zinc-blende GaAs (F-43m), -1.2% uniaxial strain along [110] by GGA-PBEsol => theoretical smallest direct gap 0.349 eV [measured: unstrained GaAs (cubic, F-43m): band gap 1.4 eV (298 K)]
BN (F-43m), at 8 GPa by B3PW91 => theoretical smallest direct gap 10.95 eV [measured: BN (hexagonal (layered), P63/mmc): smallest direct gap 6.42 eV (film, 300 K, photocurrent excitation spectroscopy)]
KTaO3 (No. 221), -4.5% [001] uniaxial strain by GW (G0W0 from PBE) => theoretical smallest direct gap 3.911 eV [measured: unstrained KTaO3 (Pm-3m): smallest direct gap 4.35 eV (single crystal, spectroscopic ellipsometry)]